Cs4Te3SeS2 (P-1, #2) was studied in r2SCAN+rVV10, where its magnetic moment equals 0.00 μB per atom.
SrCs2Ge2Se2S2 (C2/m, #12) (using the Cs2SrSn2Se2S2 cell parameters) was studied in PBEsol, where its lowest optical phonon at the zone centre (negative if imaginary) equals 26.03 cm⁻¹.
Within SevenNet-l3i5 (machine-learned potential), Mo2Si (I4/mcm, #140) is found to have a lowest optical phonon at the zone centre (negative if imaginary) of 132.0 cm⁻¹.
Sr2FePtO6 (P21/c) (at 600 K) was studied in r2SCAN+U, where its frequency below which heat is carried in 100 nm grains (50%) equals 65 cm-1 and its frequency below which heat is carried in 100 nm grains (90%) equals 233 cm-1.
IrNa2H2F8 (C2/m, #12) was studied in r2SCAN, where its mean Bader basin volume (Na) equals 8.1 Å³, its mean Bader basin volume (Ir) equals 12.3 Å³, its mean Bader basin volume (H) equals 0.9 Å³ and its mean Bader basin volume (F) equals 14.7 Å³.
Within r2SCAN+rVV10, LaBa3S4 (P2/c, #13) is found to have a mean Bader basin volume (Ba) of 27.6 Å³, a mean Bader basin volume (La) of 23.0 Å³ and a mean Bader basin volume (S) of 34.2 Å³.
ludlamite Fe3(PO4)2·4H2O was studied in r2SCAN+U, where its Neel temperature equals 11 K, its mean field temperature equals 20 K, its Curie Weiss temperature equals -6.0 K, its magnon bandwidth equals 4.3 meV and its fastest magnon speed equals 0.77 km/s. In the lab, Fe3(PO4)2·4H2O (P21/c) shows a Néel temperature of 15.3 K.
Within r2SCAN+U, CsCrV2O7 (P2/c) is found to have a Curie temperature of 13 K, a mean field temperature of 26 K, a Curie Weiss temperature of 26 K and a magnon bandwidth of 7.2 meV.
Within evGW0 from r2SCAN, Mg3TeSe2 (Cc, #9) is found to have a least direct gap by evGW0 of 4.27 eV.
Within r2SCAN, SrMg2Ge2 (I4/mmm) is found to have a nearest neighbours (Ge–Ge) of 2.59 Å, a nearest neighbours (Mg–Ge) of 2.75 Å and a nearest neighbours (Sr–Ge) of 3.45 Å.
A vanadium-on-gallium substitution in AlGaBaTe4 (P4/nbm, #125) was studied in r2SCAN+rVV10 with HSE06 band edges, where its transition level above valence band (+1/0) equals 0.35 eV and its transition level below conduction band (+1/0) equals 1.31 eV.
cesium hexachlorotechnetate (Fm-3m, #225) was studied in r2SCAN, where its largest atomic moment equals 2.08 μB, its magnetisation equals 0.00 T and its lead of parallel spins over the best other order equals -4 meV per magnetic atom.
Rb3Mn4F12 (Im-3m) was studied in HSE06, where its sizes of the largest moments within atomic spheres (Mn) equals 4.11 μB.
NaMnGe2Cl8 (P-1) was studied in r2SCAN+U+rVV10, where its electron mass within layers equals 16 m_e, its electron density of states mass equals 11 m_e, its effective density of conduction states at 300 K equals 9.1e+20 per cm³, its distance to the next conduction band of its spin equals 2.54 eV, its hole mass equals 2.3 m_e and its hole mass within layers equals 4.8 m_e.
Within r2SCAN with HSE06 band edges, the V(O) defect in PZT 75/25 (Pm, #6) (1b site (0.11, 0.5, 0.43), under growth conditions most favorable to the defect) (remark: further charges may be stable; The perfect crystal gains by a distortion that a defect or a carrier set off in another calculation, so it is probably unstable at 0 K, and these numbers are for the undistorted form) is found to have a formation energy with Fermi level at valence band top (charge +2) of -3.52 eV and a formation energy with Fermi level at valence band top (charge 0) of 2.51 eV.
NaH (Pm-3m) was studied in r2SCAN (remark: elastically unstable), where its elastic constant (C11) equals 106 GPa, its elastic constant (C12) equals -15.0 GPa and its elastic constant (C44) equals -4.1 GPa.
Within r2SCAN+rVV10, AlGa2Te3 (C2/m, #12) (evaluated at temperature T = 600 K) is found to have a frequency below which heat is carried (50%) of 35 cm-1 and a frequency below which heat is carried (90%) of 77 cm-1.
Within HSE06+D3, chlorine (Cmce, #64) (+2.25% [100] uniaxial strain, lateral dimensions fixed) (remark: doubtful) is found to have a hole mass (harmonic mean over directions) of 7.066 m_e.
Within optB86b-vdW, Cs2Hg3S4 (Ibam) is found to have a lattice constant a of 6.270 Å, a lattice constant b of 11.726 Å and a lattice constant c of 14.323 Å. When it is measured, a = 6.278, b = 11.601, c = 14.431 Å (293 K, diffraction, on the paper's own axes).
PrAlO3(11-20) [R-3c] with a ZrO2(110) [Pca21] overlayer was studied in r2SCAN+rVV10 with HSE06 band edges (remark: 4f levels left out), where its valence offset (film less substrate) equals -0.822 eV and its conduction offset (film less substrate) equals -0.765 eV.
Ru4Si3 (Pnma, #62) was studied in r2SCAN, where its highest mode slope equals 2.9 cm-1/GPa, its highest mode Gruneisen parameter equals 1.77 and its bulk modulus equals 243 GPa.
AgBiIn4S8 (R3m) was studied in HSE06 + spin-orbit coupling, where its undoped Seebeck coefficient (600 K) equals -376 μV/K and its undoped Seebeck coefficient (900 K) equals -263 μV/K.
Within r2SCAN with HSE06 band edges, the V(S) defect in SrSF (Cmce, #64) (under the most favorable growth conditions for the defect) is found to have a formation energy with Fermi level at valence band top (charge 0) of 0.78 eV.
Within r2SCAN, Cu13Pd2 (P-1, #2) is found to have a plasma frequency of 7.05 eV, a rms Fermi velocity of 8.55 ×10⁵ m/s, a resistivity times mean free path of 8.76 ×10⁻¹⁶ Ω m², a lowest plasma frequency of 6.89 eV, a highest plasma frequency of 7.26 eV and a resistivity times mean free path along best axis of 8.44 ×10⁻¹⁶ Ω m².